First-principles data

1. HfZrAl2 (Amm2): r²SCAN PDOS(EF) of hafnium 5d orbitals per eV per atom of Hf 0.83, PDOS(EF) of zirconium 4d orbitals per eV per atom of Zr 0.89, PDOS(EF) of aluminum 3p orbitals per eV per atom of Al 0.16
2. C13H13F2IN2 (P-1): r2SCAN+rVV10 me* (DOS) 7.1 m_e, 300 K effective density of conduction-band states NC 4.8e+20 cm⁻³, CB1–CB2 separation 0.12 eV, hole eff. mass 20 m_e, valence-band density-of-states effective mass 11 m_e, effective density of states for holes at room temperature 8.9e+20 cm⁻³
3. Sr5Pt2Zn5 (C2/m): r²SCAN formation energy -0.47 eV per atom
4. Fm-3m BaS(100) on P-421m BaS3(001): r2SCAN+rVV10 with HSE06 band edges valence band offset Ev(BaS) − Ev(BaS3) 1.44 eV, conduction band offset Ec(BaS) − Ec(BaS3) 2.05 eV
5. FeSi gate on a-HfO2: r²SCAN (remark: a learned potential made the glass; this method failed a lab check: effective work function on HfO₂) effective work function of the metal on the dielectric 4.167 eV
6. RbHS (I4mm): r²SCAN ρ 2.270 g cm⁻³, mean distance to the closest neighbouring atom 1.907 Å, cell parameter a 4.762 Å, cell parameter along the c axis 7.647 Å, average Rb-site bond length (10 nearest neighbors) 3.379 Å
7. ScRh3O6 (Cmmm): r²SCAN formation energy -1.59 eV per atom
8. CaAg4Ga2 (P4_2/mnm): phonons alone in r2SCAN, at 300 K electron mean free path λ at room temperature (r2SCAN, with any SOC correction) 9.5 nm, ρph(300 K) from r2SCAN with any SOC correction 16.33 micro-ohm cm
9. CrSCl (P3m1), free-standing 2D crystal, 3-layer stack: PBEsol+SOC largest local spin magnetic moment μ_spin 2.963 Bohr magnetons, largest orbital moment magnitude on any atom 0.019 Bohr magnetons
10. SiTe2 (I-42d): r²SCAN (remark: signs depend on the cell's orientation) NLO coefficient d14 70.3 pm/V
11. MnNiAl2 (P4/mmm): r2SCAN, at 300 K with vibrations equilibrium volume at room temperature (r2SCAN + phonons) 12.90 Å3/atom
12. N (P-1): GW (G0W0@r2SCAN) calculated min. direct gap 13.75 eV [measured: N2 (Pa-3): optical gap = 8.5 eV (film, 6 K, VUV absorption)]
13. Ba2MgIr2Ga (Ibam): r²SCAN unscreened Drude plasma energy 2.90 eV, minimum unscreened ħω_p over polarizations 1.51 eV, lowest plasmon energy ħω_pl 10.49 eV, αs (opaque sample) 45 %, daylight transmittance of a 10 nm film 24 %, hyperbolic window width 0.00 eV
14. Cu6TaNbSe8 (F-43m), Ti on Ta's site, in the growth that favours it most: r2SCAN with HSE06 band edges (remark: further charges may be stable) E_form (EF at midgap) -0.32 eV
15. Cd3Zn2Se4Te (Imm2): GGA-PBEsol formation energy -0.54 eV per atom
16. Zr2Pd3 (Cmcm): r²SCAN average interband ε₂ between 800 and 2500 nm 33
17. SrCu2ThS4 (P2/m), (111) surface: r²SCAN surface energy 0.43 J/m2
18. Mg3CuGe2 (Pnma): r²SCAN electric field gradient Vzz at Cu 5.25 ×10²¹ V/m², Cu-site field-gradient asymmetry parameter 0.00, unsigned quadrupole coupling constant (QCC) of Cu 27.9 MHz, highest zero-field quadrupole resonance frequency of the Cu nuclei 14.0 MHz
19. Sr2SiO4 (Fddd): HSE min. optical phonon freq. at Γ (imag. as negative) 70.66 cm⁻¹
20. Zr4N3 (C2/m): r²SCAN average interband ε₂ between 800 and 2500 nm 34
21. V3CrRu4 (Pmmm): r2SCAN with spin–orbit coupling MAE density 0.11 MJ/m³, E_MAE 0.019 meV per magnetic atom, anisotropy field 0.60 T, magnetic hardness parameter √(K/(μ₀M_s²)) 0.79, theoretical limit of the magnetic energy product (BH)_max 46 kJ/m³, magnetic polarization J (spin only) 0.48 T
22. Sc3RhS6 (R-3): r2SCAN shifted to the HSE06 gap calculated absorption onset energy minus bandgap 0.25 eV, optical absorption edge at 10 μm⁻¹ (direct transitions only) 1.74 eV, direct optical absorption coefficient α at λ = 589 nm 41 per μm, photovoltaic efficiency limit of a 0.5 μm film from direct optical transitions 23.8 %
23. Pd3In (Pm-3m), Fe-for-Pd substitution, 1 out of 24: r²SCAN ΔE_sub 0.23 eV
24. ScPd2Zn (I4/mmm): r²SCAN ε1 at 633 nm -1.7, imaginary part of the dielectric constant at a wavelength of 633 nm 18
25. AcPtAl2Ge (I4mm): r²SCAN ρλ figure of merit along the worst transport axis 25.5 ×10⁻¹⁶ Ω m²
26. Co4Al3Si (R3), +1.8% [1-100]/[0001] shear strain: GGA-PBEsol DOS near EF (about ±0.2 eV) 0.830 states/eV per atom, elastic strain energy 1.102 meV per atom, shearing stress (τ) 1.722 GPa
27. Fe2NiGe2 (Pmma): r²SCAN d ln μ/d ln V of the magnetic moment μ 1.12, bulk modulus 139 GPa
28. Ba2Cu2ZnO2Se2 (I4/mmm): GGA-PBEsol min. optical phonon freq. at Γ (imag. as negative) 28.07 cm⁻¹
29. Zn2HfO4 (Fd-3m): PET-MAD-S 1.6 (machine-learned potential) longitudinal sound velocity vl (polycrystalline) 5.587 km s⁻¹, transverse elastic wave velocity in the polycrystal 2.615 km s⁻¹, Debye characteristic temperature from elastic data 387.9 K
30. Fe5O8, slab model of the (110) surface, around 10 angstroms thick, outermost oxygen swapped out for selenium: GGA-PBEsol DOS near EF (about ±0.2 eV) 0.706 states/eV per atom, spin polarization P close to the Fermi level -94.69 %, largest local spin magnetic moment μ_spin 3.492 Bohr magnetons
31. ScPd4Au3 (I4/mmm): HSE calculated energy gap 0.00 eV
32. CuMnBr5 (C2/c): r2SCAN+U+rVV10 Cu local moment -0.47 Bohr magnetons, Mn local moment 4.08 Bohr magnetons